[r2SCAN meta-GGA] Zr4BN3 (Pm-3m, No. 221), dilute niobium-for-zirconium substitution: ΔH_sol at saturation = 0.99 eV, misfit volume ΔV = -3.4 Å³ per solute atom
[r2SCAN meta-GGA] LaSF (P63/mmc, No. 194): volume = 19.6 Å³/atom [experiment: LaSF (P4/nmm): volume = 18.96 Å³/atom (diffraction)]
[r2SCAN meta-GGA] YPdPtAu (Pmmm): DOS at the Fermi level (SOC included) = 0.16 per eV per atom
[r2SCAN+rVV10 shifted to the HSE06 gap] FrSbCl6 (C2/c): E_onset (direct absorption, α = 1/μm) = 3.58 eV, calculated E_onset − E_g = 0.19 eV, E_onset (direct absorption, α = 10/μm) = 3.81 eV, α_direct at λ = 589 nm = 0.00 per μm, ideal solar conversion efficiency of a 0.5 micron thick PV cell without phonon-assisted absorption = 1.0 %
[r2SCAN meta-GGA] MgZrAu (P-62m, No. 189), in the unit cell of MgZrPd: density of electronic states g(E) within roughly 0.2 eV on either side of the Fermi level = 0.617 states/eV per atom
[r2SCAN+rVV10 with HSE06 band edges] WS2 on WSi2N4: conduction band step from WSi2N4 to WS2 = -0.849 eV
[HSE06 with spin–orbit coupling] ordered Mg0.2Hg0.8Te (I-4m2, No. 119), holes: S (600 K, doping 1e+18 cm⁻³) = -26 uV/K, S (600 K, doping 1e+19 cm⁻³) = 312 uV/K, S (600 K, doping 1e+20 cm⁻³) = 157 uV/K, S (600 K, doping 1e+21 cm⁻³) = 50 uV/K
[rVV10] In3Te4 (R-3m, No. 166), biaxially strained by -1% in the (0001) plane: volume = 32.1 Å³/atom
[OFR2] Ta4AlC3 MAX phase, cadmium-for-aluminum substitution, 16.7% Cd substitution: density of electronic states g(E) within roughly 0.4 eV on either side of the Fermi level = 0.284 states/eV per atom
[r2SCAN meta-GGA] LaMg8Cu4 (I4/mmm, No. 139) (remark: metallic, and in good metals electrons carry most of the heat): bulk modulus divided by modulus of rigidity = 2.45, speed of sound (longitudinal) = 4.74 km s⁻¹, transverse sound velocity = 2.44 km s⁻¹, mean sound speed = 2.73 km s⁻¹, Debye characteristic temperature = 305 K, theoretical minimum κ_L = 0.75 W m-1 K-1
[PET-MAD-S 1.6 (machine-learned potential)] D019 WIr3, germanium-for-tungsten substitution, 1/6 substitution: substitution energy E_sub = 1.27 eV
[r2SCAN+rVV10] Cs5BiF2 (Cmcm, No. 63): Cs 5p electron count per atom (filled states) = 5.9, DOS-weighted average of E − E_VBM over occupied Cs 5p states = -10.03 eV, Bi 6s electron count per atom (filled states) = 1.8, DOS-weighted average of E − E_VBM over occupied Bi 6s states = -8.88 eV, Bi 6p electron count per atom (filled states) = 4.7, DOS-weighted average of E − E_VBM over occupied Bi 6p states = -0.34 eV
[r2SCAN meta-GGA] Co2Al (Cmcm, No. 63): electric field gradient (EFG) V_zz at aluminum nuclei = -0.51 ×10²¹ V/m², asymmetry parameter of the electric field gradient at Al = 0.69, unsigned quadrupole coupling constant (QCC) of Al = 1.82 MHz, max. NQR freq. (Al) = 0.507 MHz
[r2SCAN with HSE06 band edges] ilmenite-type MgGeO3, oxygen monovacancy, at the defect's most favorable μ limit: midgap formation energy = 2.16 eV
[r2SCAN+U] K2CoF5 (Pmmm, No. 47): c-axis hole effective mass = 35 m_0, hole effective mass along b = 35 m_0
[r2SCAN meta-GGA] BaAu3As (I4mm): Ba 5p electron count per atom (filled states) = 6.0, DOS-weighted average of E − E_F over occupied Ba 5p states = -13.78 eV, Au 5d electron count per atom (filled states) = 9.7, DOS-weighted average of E − E_F over occupied Au 5d states = -4.51 eV, As 4s electron count per atom (filled states) = 1.8, DOS-weighted average of E − E_F over occupied As 4s states = -11.30 eV
[r2SCAN meta-GGA] Sc5Mg4Rh (P4/mmm): net magnetic moment μ = 0.04 μB/atom
[r2SCAN meta-GGA] Ba2AgIn2 (C2/m, No. 12): ΔE_f = -0.47 eV/atom
[linear response in r2SCAN] ZrNb2C3 (P-3m1, No. 164), spin-orbit: if heavy: electron-phonon coupling constant = 0.71
[DFT (PBEsol)] MgTi4N5 (Immm): Allen–Dynes logarithmic average frequency = 36.0 meV, London magnetic penetration depth of the defect-free crystal = 48 nm, coherence length ξ of the defect-free superconductor = 83 nm, Fermi-surface variation of the superconducting energy gap Δ = 52 %, electron–phonon coupling constant times mean square phonon energy = 1153 meV²
[GW (G₀W₀@r2SCAN)] NaCuBi2O2S2 (P-4m2): strong optical absorption onset E_onset at 10 μm⁻¹ = 2.671 eV, reflectance at 589 nm = 27.38 %, refractive index at a wavelength of 589 nm = 3.182, imaginary refractive index (589 nm) = 0.192, refractive index at a wavelength of 193 nm = 2.117, imaginary refractive index (193 nm) = 2.167
[HSE06 with spin–orbit coupling] Y3BiO7 (Cmcm, No. 63), holes: S (300 K, doping 1e+18 cm⁻³) = 586 uV/K, S (300 K, doping 1e+19 cm⁻³) = 389 uV/K, S (300 K, doping 1e+20 cm⁻³) = 200 uV/K, S (300 K, doping 1e+21 cm⁻³) = 67 uV/K
[HSEsol] ordered Mg0.5Zn0.5Hf2(110) surface (P4/mmm, No. 123), 8.9 Å thin film: density of electronic states g(E) within roughly 0.2 eV on either side of the Fermi level = 0.722 states/eV per atom
[r2SCAN+rVV10] Cd3BeTe4(001) surface (I-42m, No. 121): specific surface energy = 0.50 J m-2